DFT results

CoPt$_3$ (C2/m, No. 12), +2.4% isotropic strain within the (001) plane by PBEsol+DMFT -> largest lasting magnetic moment of any d shell in the paramagnetic regime 1.796 Bohr magnetons, largest instantaneous d-shell moment m$_{inst}$ 1.983 Bohr magnetons
ZrSnSe$_3$S (Pmn2$_1$, No. 31) by r2SCAN+rVV10 -> average QTAIM atomic volume of Zr 13.2 Å3, average QTAIM atomic volume of Sn 16.5 Å3, average QTAIM atomic volume of Se 31.6 Å3, average QTAIM atomic volume of S 29.9 Å3
ErCuAs$_2$ (P4/nmm, No. 129) by r²SCAN -> average QTAIM atomic volume of Er 15.2 Å3, average QTAIM atomic volume of Cu 12.8 Å3, average QTAIM atomic volume of As 22.5 Å3
C$_{13}$H$_{14}$Co (Pc, No. 7) by HSE -> largest magnitude of the magnetisation integrated over one Co-centred atomic sphere 0.91 Bohr magnetons
zirconium silicon telluride (ZrSiTe) (P4/nmm, No. 129) by r2SCAN+rVV10 -> free-carrier plasma energy without interband screening 3.40 eV, minimum Drude plasma frequency over polarization directions 1.38 eV, ħω of the lowest plasmon 18.29 eV, solar energy absorption of an opaque layer 56 %, T$_{vis}$ of a 10 nm film 34 %, width of the hyperbolic frequency range 0.18 eV
Sc$_5$InAl$_2$ (I4/mcm, No. 140) by r²SCAN -> paramagnetic Curie temperature θ$_p$ 39 K
HfTi2Ni3PdAs4 (Pm) by HSE -> calculated band gap with SOC 0.00 eV
ScMgZr$_2$ (P4/mmm, No. 123) by r²SCAN -> mean atomic volume 23.0 Å³ per atom
EuGa$_2$As$_2$O$_7$ (R32, No. 155) by r²SCAN -> mean atomic volume 16.1 Å³ per atom
Ba$_3$Sr$_3$As$_2$P$_4$ (P$\bar{6}$2m, No. 189) by r2SCAN+rVV10 -> m$_e$* in the ab plane 4.2 mₑ, electron effective mass along the c axis 0.16 mₑ
α-tellurium dioxide (P4$_1$2$_1$2, No. 92) by HSE -> calculated minimum direct band gap 4.18 eV [lab value: smallest direct gap 3.79 eV (alpha-TeO2 (paratellurite), powder, diffuse reflectance spectroscopy)]
V12FeSi3 (Pmmm) by r²SCAN -> ρλ along the worst axis 18.6 ×10⁻¹⁶ Ω m², degree of transport spin polarisation -18 %
Fe$_4$CuAl$_5$ (P4/mmm, No. 123) by r2SCAN+SOC -> Cu orbital moment for magnetization along the c axis 0.002 Bohr magnetons, m$_L$(Cu) with spins along the a direction 0.003 Bohr magnetons
Ba5YO6 (C2/m), (131) surface by r²SCAN -> workfunction 2.65 eV
cubic titanium carbide (100)/tetragonal lanthanum oxytelluride (103) by r2SCAN+rVV10 -> shortest interatomic distance across the interface 2.00 angstrom, interfacial dipole 0.84 eV
cubic double perovskite barium yttrium ruthenate by r²SCAN -> formation energy from the elements -2.75 eV atom⁻¹